* Sr$_3$Ca$_2$P$_3$ (space group P6$_3$/mcm): r2SCAN+rVV10 shear modulus G 27.3 GPa, Young's modulus of elasticity 68.3 GPa, Poisson's ratio 0.25, density ρ 3.32 g/cm3, K 43.8 GPa, universal anisotropic index 0.67
* La$_3$ZnInS$_7$ (space group P6$_3$): r2SCAN+rVV10 shear modulus G 25 GPa, Young's modulus of elasticity 65 GPa
* Sc$_8$C$_3$N (space group R-3m): DFT (r2SCAN) shear modulus G 58.7 GPa, Young's modulus of elasticity 146 GPa, Poisson's ratio 0.24, density ρ 3.30 g/cm3, K 92.1 GPa, universal anisotropic index 1.4
* chalcopyrite CuAlSe$_2$: DFT (r2SCAN) shear modulus G 31.5 GPa, Young's modulus of elasticity 82.5 GPa, Poisson's ratio 0.31, density ρ 4.77 g/cm3, K 72.0 GPa, universal anisotropic index 0.77; vs observed: density 4.7 g/cm³ (chalcopyrite), bulk modulus 84 GPa (chalcopyrite)
* LiCuV₂O₆ (space group R3): r2SCAN+U shear modulus G 48 GPa, Young's modulus of elasticity 128 GPa
* Cs$_3$CuO$_3$ (space group P2$_1$/c): r2SCAN+U shear modulus G 12 GPa, Young's modulus of elasticity 32 GPa
* inverse spinel NiFe$_2$O$_4$ (space group Imma): r2SCAN+U shear modulus G 75.8 GPa, Young's modulus of elasticity 202 GPa, Poisson's ratio 0.33, density ρ 5.34 g/cm3, K 198 GPa, universal anisotropic index 0.21; vs observed: NiFe2O4 (Fd-3m): bulk modulus 198.2 GPa (single crystal, from measured single-crystal elastic constants); NiFe2O4 (Fd-3m): Young's modulus 180 GPa, Poisson's ratio 0.327 (polycrystal, 298 K); NiFe2O4 (spinel, Fd-3m): density 5.38 g/cm³ (298 K); NiFe2O4 (trevorite, Fd-3m): shear modulus 71.3 GPa (ultrasonic)
* SrZn$_2$Ga$_2$ (space group I4/mmm): DFT (r2SCAN) shear modulus G 35.3 GPa, Young's modulus of elasticity 88.0 GPa, Poisson's ratio 0.25, density ρ 5.89 g/cm3, K 57.9 GPa, universal anisotropic index 0.35
* Y$_2$Ir$_3$Si (space group R-3m): r2SCAN+rVV10 shear modulus G 79 GPa, Young's modulus of elasticity 209 GPa
* Ba$_2$Ru$_3$B$_5$ (space group C2): DFT (r2SCAN) shear modulus G 64.1 GPa, Young's modulus of elasticity 168 GPa, Poisson's ratio 0.31, density ρ 6.91 g/cm3, K 143 GPa, universal anisotropic index 1.6
* Lu2MgGe2 (space group P4/mbm): DFT (r2SCAN) shear modulus G 66.1 GPa, Young's modulus of elasticity 157 GPa, Poisson's ratio 0.19, density ρ 8.27 g/cm3, K 83.5 GPa, universal anisotropic index 0.27
* anti-CdCl2-type Cs$_2$O (space group R-3m): r2SCAN+rVV10 shear modulus G 6.3 GPa, Young's modulus of elasticity 16.5 GPa, Poisson's ratio 0.31, density ρ 4.89 g/cm3, K 13.9 GPa, universal anisotropic index 0.47; vs observed: density 4.69 g/cm³ (CdCl2 type, pycnometric)
* Ca$_2$Au$_6$Ge$_3$ (space group P-62m): DFT (r2SCAN) shear modulus G 17.4 GPa, Young's modulus of elasticity 48.8 GPa, Poisson's ratio 0.40, density ρ 10.8 g/cm3, K 81.2 GPa, universal anisotropic index 1.4
* skutterudite SrPt$_4$Ge$_{12}$: DFT (r2SCAN) shear modulus G 15.8 GPa, Young's modulus of elasticity 45.4 GPa, Poisson's ratio 0.43, density ρ 8.83 g/cm3, K 111 GPa, universal anisotropic index 3.0
* Ni$_2$V$_4$O$_9$ (space group P-3c1): DFT (r2SCAN) shear modulus G 84 GPa, Young's modulus of elasticity 222 GPa
* AgGa$_3$As$_2$Se$_2$ (space group P-4m2): DFT (r2SCAN) shear modulus G 28.4 GPa, Young's modulus of elasticity 74.1 GPa, Poisson's ratio 0.31, density ρ 5.44 g/cm3, K 63.7 GPa, universal anisotropic index 0.41
* ScAlO$_3$ (space group C2/m): r2SCAN+rVV10 shear modulus G 85 GPa, Young's modulus of elasticity 218 GPa; vs observed: ScAlO3 (perovskite, Pnma): shear modulus 140 GPa (isotropic aggregate value)
* GaPO$_2$S$_2$ (space group C2): DFT (r2SCAN) shear modulus G 22.3 GPa, Young's modulus of elasticity 54.2 GPa, Poisson's ratio 0.21, density ρ 2.88 g/cm3, K 29.8 GPa, universal anisotropic index 1.0
* ZrPd6Zn5 (space group Cmmm): DFT (r2SCAN) shear modulus G 52.3 GPa, Young's modulus of elasticity 141 GPa, Poisson's ratio 0.35, density ρ 9.95 g/cm3, K 158 GPa, universal anisotropic index 0.95
* Sc$_8$P$_4$S$_3$ (space group C2/m): DFT (r2SCAN) shear modulus G 65.1 GPa, Young's modulus of elasticity 159 GPa, Poisson's ratio 0.22, density ρ 3.35 g/cm3, K 94.3 GPa, universal anisotropic index 0.32